According to HSE06, MgTa2O6 in Amm2 has a theoretical E<sub>g</sub>^dir of 5.486 eV. Experimentally, MgTa2O6 (P42/mnm) has an optical gap of 4.28 eV (at an unstated temperature, from the absorption edge in transmission, on a single crystal).
At the MACE-MPA-0+D3(BJ) (machine-learned potential) level, ZrTiPt<sub>2</sub>Si<sub>2</sub> in P-4m2 shows a wavenumber of the lowest-lying optical phonon at the Brillouin zone centre (negative if imaginary) of 102.3 cm^-1.